Task: give the experimental result for K2ZrO3 (Pnma, Z = 4, diffraction).
Answer: conventional cell volume 436.9 Å³, or 18.20 Å³ per atom

Task: give the experimental result for C8H11NO2S (P-1, 46 atoms per cell, 299 K, diffraction).
Answer: conventional cell volume 451.8 Å³, or 9.82 Å³ per atom

Task: give the experimental result for Tl2Cu2SnS4 (Ibam, Z = 4, 175 K, diffraction).
Answer: conventional cell volume 813 Å³, or 22.58 Å³ per atom

Q: What conventional cell volume has been measured for NpAs (Fm-3m, 8 atoms per cell)?
A: 198.2 Å³, or 24.77 Å³ per atom.

Q: What conventional cell volume has been measured for RbNaS (anti-PbFCl, P4/nmm, 6 atoms per cell)?
A: 167.8 Å³, or 27.96 Å³ per atom.

Q: What conventional cell volume has been measured for InFeCo2 (Fm-3m, 16 atoms per cell, diffraction)?
A: 186.8 Å³, or 11.67 Å³ per atom.

Q: What conventional cell volume has been measured for YMn4Al8 (CeMn4Al8 type, I4/mmm, Z = 2)?
A: 399.6 Å³, or 15.37 Å³ per atom.

Task: give the experimental result for CsGe (cubic, P-43n, Z = 32).
Answer: conventional cell volume 2554 Å³, or 39.91 Å³ per atom

Task: give the experimental result for PdS (PdS type, tP16, P42/m, Z = 8).
Answer: conventional cell volume 273.1 Å³, or 17.07 Å³ per atom

Task: give the experimental result for KAuSe (Cmcm, Z = 4, diffraction).
Answer: conventional cell volume 351.3 Å³, or 29.27 Å³ per atom

Task: give the experimental result for RbH5C6O6Cl2 (P21/c, 80 atoms per cell, 293 K, diffraction).
Answer: conventional cell volume 999.3 Å³, or 12.49 Å³ per atom

Task: give the experimental result for Cs2MnF6 (K2PtCl6 type, Fm-3m, Z = 4).
Answer: conventional cell volume 709.7 Å³, or 19.71 Å³ per atom

Task: give the experimental result for NbMnP (Pnma, Z = 4, single crystal, 293 K, single-crystal X-ray diffraction).
Answer: conventional cell volume 158.8 Å³, or 13.23 Å³ per atom

Q: What conventional cell volume has been measured for PbSb2Te4 (R-3m, hexagonal axes, Z = 3, X-ray diffraction)?
A: 683.5 Å³, or 32.55 Å³ per atom.

Task: give the experimental result for H6C5O3 (P212121, Z = 4, 240 K, diffraction).
Answer: conventional cell volume 536.2 Å³, or 9.58 Å³ per atom